Calculated properties

| Compound | Symmetry | System | experimental value | Functional | Remark | Result |
|---|---|---|---|---|---|---|
| NiHfAs | Pnma, #62 | - | - | r2SCAN | - | EFG tensor eigenvalue V_zz for Hf 6.90 ×10²¹ V/m²; asymmetry parameter η of the Hf EFG tensor 0.68; absolute value of the nuclear quadrupole coupling constant of hafnium 562 MHz; highest NQR transition frequency for Hf 114 MHz; EFG tensor eigenvalue V_zz for Ni 1.89 ×10²¹ V/m²; asymmetry parameter η of the Ni EFG tensor 0.42 |
| (C4H8O2S2)(C4H6O4) | P-1, #2 | - | volume 9.25 Å³/atom (120 K, diffraction) | r²SCAN+rVV10 | - | mean atomic volume 8.8 Å³ per atom |
| MgAu5Al | P4/mmm | - | - | PET-OMat-S (machine-learned potential) | without LO-TO splitting | highest phonon wavenumber at q = 0 (without LO–TO splitting) 288 cm^-1 |
| SnNpHgCl6 | P312, #149 | - | - | r²SCAN+rVV10 | - | distance between the nearest neptunium and chlorine atoms 2.62 Å; distance between the nearest tin and chlorine atoms 2.83 Å; distance between the nearest mercury and chlorine atoms 3.45 Å |
| CaRhSn | P4/nmm | - | - | r2SCAN | - | shear modulus 32.4 GPa; elastic modulus 83.2 GPa; Poisson's ratio (μ) 0.29; density 6.24 g/cc; bulk modulus (K) 64.4 GPa; universal elastic anisotropy index 0.54 |
| SrSeF6 | Fm-3m, #225 | - | - | r2SCAN | - | energy separation between the two highest valence bands 2.23 eV |
| W3TeSe5 | Cmc2_1, #36 | - | - | r²SCAN+rVV10 | - | shear modulus 36 GPa; elastic modulus 86 GPa |
| Pt3Ti | I4/mmm, #139 | - | - | LDA | - | D(E) averaged from about 0.2 eV below to about 0.2 eV above E_F 0.627 states/eV per atom; average Fermi velocity 3.339 10⁵ m/s |
| CdSiAsP | I212121 | As on Si's site | - | HSE06 | - | (+/0) level relative to the valence band maximum 1.35 eV; (+/0) level's depth below the conduction band minimum 0.50 eV; (0/-) level relative to the valence band maximum 1.59 eV; (0/-) level's depth below the conduction band minimum 0.26 eV |
| SrAuSbTe3 | P21/m | - | - | r²SCAN+rVV10 | - | mean atoms-in-molecules (AIM) basin volume for Sr 20.3 Å^3; mean atoms-in-molecules (AIM) basin volume for Au 23.6 Å^3; mean atoms-in-molecules (AIM) basin volume for Sb 24.3 Å^3; mean atoms-in-molecules (AIM) basin volume for Te 39.5 Å^3 |
| Ba4N2HCl | R-3m, #166 | - | - | r²SCAN+rVV10 | - | mean atomic volume 25.4 Å³ per atom |
| CuClF4 | P2/c | - | - | r²SCAN+rVV10 | - | absolute value of the nuclear quadrupole coupling constant of chlorine 151 MHz; highest NQR transition frequency for Cl 75.8 MHz |